{"formula": "YSn₂", "sg": "Cmcm", "case": "biaxially strained by +1.2% in the (001) plane", "xc": "PET-MAD-S 1.6 (machine-learned potential)", "volume [Å³ per atom]": 27}
{"formula": "ScPtPd2", "sg": "P4/mmm", "xc": "rev-vdW-DF2", "lowest optical phonon at the zone centre (negative if imaginary) [cm⁻¹]": 124.6}
{"formula": "MgCr₂O₂(PO₄)₂", "sg": "P1", "xc": "r²SCAN+U", "log moment slope with log volume": 0.37, "hydrostatic bulk modulus [GPa]": 119}
{"formula": "MgV₂O₅", "sg": "Cmcm", "case": "calculated at 300 K", "xc": "r²SCAN+U", "cubic forces at classical thermal displacements percent of harmonic": 15, "four phonon percent of heat carrying phonons scattering": 19, "tunnelling percent of conductivity": 7}
{"formula": "TlSb5S8", "sg": "Pc", "xc": "HSE06", "calculated least direct gap [eV]": 2.19, "calculated band gap with spin-orbit coupling [eV]": 2.07, "calculated least direct gap with spin-orbit coupling [eV]": 2.10}
{"formula": "Nb₄Ti₂Mo₃", "sg": "P-3m1", "xc": "PBEsol", "density of states within about 0.2 eV of the Fermi level [states/eV per atom]": 1.154, "shear modulus (Hill average) [GPa]": 47.88, "Young's modulus (Hill average) [GPa]": 132.8, "elastic constant C11 [GPa]": 250.6, "elastic constant C12 [GPa]": 157.5, "elastic constant C13 [GPa]": 169.6}
{"formula": "CuCd₂GaTe₄", "sg": "I-42m", "xc": "HSE06, with r²SCAN's spin-orbit correction", "calculated band gap in the photodiode [eV]": 1.14}
{"formula": "bismuth pentafluoride", "sg": "C2/c", "xc": "r²SCAN+rVV10", "electron density of states mass [m_e]": 0.93, "effective density of conduction states at 300 K [per cm³]": 2.3e+19, "distance to the next conduction band [eV]": 1.25, "hole mass [m_e]": 21, "hole density of states mass [m_e]": 26, "effective density of valence states at 300 K [per cm³]": 3.3e+21}
{"formula": "Sr₂NpTe₄", "sg": "Pbam", "xc": "r²SCAN+rVV10", "electrons per atom (filled shells, Np 6d)": 2.3, "electrons per atom (filled shells, Np 5f)": 4.0, "electrons per atom (filled shells, Te 5s)": 1.8, "electrons per atom (filled shells, Te 5p)": 4.9}
{"formula": "Ba₂TmMoO₆", "sg": "I4/mmm", "xc": "r²SCAN+U shifted to the HSE06 gap", "refractive index at long wavelengths": 2.19, "electronic permittivity": 4.79, "refractive index at 589 nm": 2.28, "birefringence at long wavelengths": 0.061, "birefringence at 589 nm": 0.058, "onset of direct absorption at 1 per μm [eV]": 3.09}
{"formula": "Cs₃RbK₂I₆", "sg": "C2/m", "xc": "r²SCAN+rVV10", "energy above hull [meV/atom]": 27, "cohesive energy [eV/atom]": 2.87, "density [g/cm³]": 3.64, "formation energy with spin-orbit coupling [eV/atom]": -1.710}
{"formula": "rock-salt YN", "sg": "Fm-3m", "case": "Si on N's site, in the growth that favours it most", "xc": "r²SCAN with HSE06 band edges", "remark": "further charges may be stable", "formation energy with Fermi level at valence band top (charge 0) [eV]": 4.42, "formation energy with Fermi level at valence band top (charge -1) [eV]": 5.51}
{"formula": "defect chalcopyrite HgGa2Se4", "sg": "I-4", "expt.": "density = 6.18 g/cm³ (defect chalcopyrite), bulk modulus = 39 GPa (powder, high-pressure XRD to 13.2 GPa in methanol-ethanol)", "xc": "r²SCAN+rVV10", "shear modulus [GPa]": 21.5, "Young's modulus [GPa]": 54.9, "Poisson ratio": 0.28, "density [g/cm³]": 6.10, "hydrostatic bulk modulus [GPa]": 41.1, "universal anisotropy index": 1.1}
{"formula": "Ni₄FeAl₅", "sg": "P4/mmm", "xc": "r²SCAN", "density of states within about 0.2 eV of the Fermi level [states/eV per atom]": 0.446}
{"formula": "CeNpSbN₂", "sg": "I4mm", "xc": "r²SCAN", "net spin moment (with spin-orbit coupling) [μB per formula unit]": 2.31}
{"formula": "rock-salt manganese(II) oxide", "sg": "Fm-3m", "case": "calculated at 300 K", "xc": "r²SCAN+U", "median free path (heat carriers) [nm]": 60, "median speed (heat carriers) [km/s]": 3.5, "median lifetime (heat carriers) [ps]": 13}